DFT results

compound & symmetry & theory & result & expt. \\
\hline
triclinic CaFeV(P$_{2}$O$_{7}$)$_{2}$ & P1, no. 1 & HSE06 hybrid DFT & sizes of the largest moments within atomic spheres (Fe) 3.40 μB; sizes of the largest moments within atomic spheres (V) 0.79 μB & - \\
NbN & P-62m & HSE06 hybrid DFT & calculated band gap 0.00 eV & NbN (Fm-3m): band gap = 0 eV (a metal, no gap) \\
fresnoite-type barium titanium germanate & P4bm, no. 100 & r2SCAN meta-GGA & electronic permittivity 3.28; ionic permittivity 18.2; refractive index 1.81; birefringence 0.034; reflectance below the gap 0.083; electronic polarisability 21.2 Å³ per formula unit & - \\
tetragonal Ca$_{2}$MnRh$_{4}$Ge$_{3}$ & P$\bar{4}$m2, no. 115 & r2SCAN meta-GGA & quadrupole coupling size (Mn) 11.7 MHz; highest NQR line (Mn) 3.52 MHz & - \\